Crystal & Space group & Case & Functional & Remark & Result & experimental value \\
\hline
Zn$_3$Mo$_2$O$_9$(101) deposited on rhombohedral Al$_2$O$_3$(01$\bar{1}$2) & - & - & r²SCAN+rVV10 & - & ideal work of separation 1.11 J/m²; shortest nearest-neighbor distance across the interface 1.82 angstrom; interface dipole (ID) 0.0649 eV & - \\
β-TiCl$_3$ & - & - & r²SCAN+U+rVV10 & - & four-phonon contribution to the total scattering rate of heat-carrying phonons at room temperature (BTE, r2SCAN+U) 26.6 %; phonon mean free path at 50% cumulative lattice thermal conductivity at room temperature (BTE, r2SCAN+U) 17.7 nm & - \\
alpha-ZrW$_2$O$_8$ & - & Zr-site Er & r²SCAN with HSE06 band edges & - & E$_{ZPL}$ (electron capture, initial charge 0) 3.70 eV; E$_{rel}$ (e⁻ capture at q = 0) 1.55 eV; avg. phonon energy (e⁻ capture at q = 0) 59 meV; lower bound on the Huang–Rhys factor S for electron capture in charge state 0 26.0; classical barrier for nonradiative electron capture in the 0 charge state 0.75 eV; E$_{em}$ (radiative e⁻ capture, initial charge 0) 2.15 eV & - \\
ordered MgSe$_{0.5}$S$_{0.5}$ & Pna2$_1$ & - & DFT-r2SCAN & - & ρ$_{calc}$ 2.71 g cm⁻³; signed distance to the hull of all other phases (positive above) 14 meV/atom; E$_{coh}$ 3.79 eV/atom & - \\
NaGeP(11$\bar{2}$0) surface & P6$_3$mc & 10.9 Å thick layer & HISS & doubtful: it includes the strain energy of another functional's geometry & E$_{surf}$ 0.80 J/m² & - \\
Y$_2$PtCu$_3$Al$_4$ & P$\bar{4}$m2 & - & DFT-r2SCAN & - & plasma energy 5.22 eV; root mean square (RMS) electron velocity on the Fermi surface 6.29 ×10⁵ m/s; ρ$_{0λ}$ product 11.7 ×10⁻¹⁶ Ω m²; minimum unscreened plasma frequency 4.19 eV; Drude plasma energy (maximum over directions) 5.67 eV; ρλ product along the best axis 9.89 ×10⁻¹⁶ Ω m² & - \\
tetragonal YSi$_2$ & - & - & r²SCAN+rVV10 & - & cell volume per atom 19.1 Å3/atom & YSi2 (P6/mmm): volume = 17.53 Å³/atom (diffraction) \\
C$_{10}$H$_{15}$N$_5$O$_4$ & P2$_1$ & - & r²SCAN+rVV10 & - & E$_{hull}$ 190 meV/atom; E$_{coh}$ 4.66 eV/atom; ρ$_{calc}$ 1.60 g cm⁻³ & - \\
diamond(110) contacted by LaSn$_3$ & - & - & DFT-r2SCAN & - & energy per unit interface area 4.22 J/m² & - \\
CsCrOsO$_6$ & P312 & - & DFT-r2SCAN & - & E$_{hull}$ 108 meV/atom; E$_{coh}$ 4.85 eV/atom; ρ$_{calc}$ 5.18 g cm⁻³; formation energy E$_f$ calculated with spin–orbit coupling (SOC) -1.592 eV/atom & - \\
CaZrCu$_4$Al$_2$ & P$\bar{6}$m2 & - & DFT-r2SCAN & - & reflectance at 450 nm 49 %; reflectance at 550 nm 49 %; reflectance at 633 nm 48 %; reflectance at 650 nm 48 % & - \\
KNa2ZnH5 & Immm & -1% biaxial strain in the (001) plane & WC & - & cell volume per atom 12.7 Å3/atom & - \\
GaSnAsO6 & P-31c & at 300 K & DFT-r2SCAN & - & median MFP of heat-carrying phonons 96 nm; v$_{median}$ of heat-carrying phonons 4.0 km s⁻¹; κ-weighted median phonon relaxation time 23 ps & - \\
Ra$_2$NF & R$\bar{3}$m & - & r²SCAN+rVV10 & - & E$_{hull}$ 10 meV/atom; E$_{coh}$ 4.08 eV/atom; ρ$_{calc}$ 8.11 g cm⁻³; formation energy E$_f$ calculated with spin–orbit coupling (SOC) -1.825 eV/atom & - \\
Ba2Ir2Ga5 & P4/mmm & - & DFT-r2SCAN & - & bulk modulus K 58 GPa & - \\
Sc$_2$Se$_3$ & C2/m & - & r²SCAN + SOC & The undoped crystal's own electrons and holes change the coefficient by 10 μV/K or more up to 10¹⁸ per cm³ at 900 K, and the second set's often at heavier doping and lower temperature too. Those values hang on the gap, and on giving electrons and holes the same relaxation time. r2SCAN usually makes a gap too narrow. HSE06 gives these bands a gap of 1.24 eV & intrinsic σ/τ at 600 K 0.0029 ×10¹⁸ per Ω m s; intrinsic σ/τ at 900 K 0.070 ×10¹⁸ per Ω m s & - \\